First-principles data

crystal & space group & case & method & remark & result & experiment \\
\hline
K$_{3}$Ag$_{2}$Cl$_{5}$ & Imm2 & - & r2SCAN+rVV10 & - & energy above competing phases 29 meV/atom & - \\
zinc-blende silver(I) chloride & - & - & HSE06 & - & calculated band gap 2.68 eV & AgCl (Fm-3m): band gap = 3.0 eV \\
wurtzite boron nitride & - & - & B3LYP & - & calculated smallest direct gap 10.46 eV & BN (hexagonal (layered), P63/mmc): smallest direct gap = 6.42 eV (film, 300 K, photocurrent excitation spectroscopy) \\
Ba$_{4}$Bi$_{2}$O & I4/mmm & - & HSE06 & - & calculated least direct gap 1.09 eV & - \\
ZrTiO$_{4}$ (zirconium titanate) & Pnc2 & - & PBEsol & - & electronic permittivity 6.03; lowest optical vibration at Γ 103 cm⁻¹; highest vibration at Γ, with the longitudinal shift 806 cm⁻¹; mean frequency of the polar vibrations 161 cm⁻¹ & - \\
Ga$_{3}$V$_{3}$N$_{8}$ & P-6 & - & r²SCAN & - & calculated band gap 0.21 eV & - \\
CsCrSbO6 & P21/m & - & r²SCAN & - & volume 18.0 Å³ per atom & - \\
zinc-blende cadmium(II) telluride & - & +1% biaxial strain in the (001) plane & PET-OMAD-S+D3(BJ) (machine-learned potential) & - & mean lattice thermal conductivity at 300 K 6.015 W/(m K); lattice thermal conductivity across the c axis at 300 K 6.036 W/(m K); lattice thermal conductivity along the c axis at 300 K 5.973 W/(m K); mean lattice thermal conductivity at 300 K with a single isotope of each element 6.173 W/(m K) & unstrained CdTe (F-43m): thermal conductivity = 7.5 W/(m K) (300 K), thermal conductivity = 6.28 W/(m K) (lattice part); unstrained CdTe (zincblende, F-43m): thermal conductivity = 0.06 W/(cm K) \\
NiPtAl & I4mm & - & PET-OMat-S (machine-learned potential) & without LO-TO splitting & highest zone-center phonon frequency 322 cm⁻¹ & - \\
HfSeS$_{2}$ & Pm & - & r2SCAN+D4 & - & volume 21.7 Å³ per atom & - \\
sphalerite zinc(II) selenide & - & at 3 GPa & PBEsol & - & shear modulus (Hill average) 28.45 GPa; Young's modulus (Hill average) 76.22 GPa; elastic constant C11 101.9 GPa; elastic constant C12 67.83 GPa; elastic constant C44 40.11 GPa & ZnSe (F-43m) at ambient pressure: shear modulus = 29.1 GPa, Young's modulus = 69 GPa, C11 = 90.09 GPa (single crystal, 298 K), C12 = 50.6 GPa (298 K), C44 = 44.05 GPa (single crystal) \\
LiB (lithium monoboride) & P6$_{3}$/mmc & - & PET-OMat-S (machine-learned potential) & - & volume 10.9 Å³ per atom & - \\
orthorhombic YMn2PN & Cmcm, No. 63 & - & r²SCAN & - & volume 13.9 Å³ per atom & - \\
YCo$_{3}$H$_{2}$ & R-3m & - & r²SCAN & - & density 6.89 g/cm³; energy above competing phases 201 meV/atom; cohesive energy 4.03 eV/atom; states at Fermi level 0.27 per eV per atom & - \\
AgP$_{3}$ & I-42d & - & r2SCAN+rVV10 & - & density 4.33 g/cm³; energy above competing phases 134 meV/atom; cohesive energy 3.36 eV/atom & AgP3 (phase not stated): density = 3.881 g/cm³ \\
spinel cobalt manganite & - & - & r2SCAN+U+rVV10 & - & formation energy -1.83 eV per atom & - \\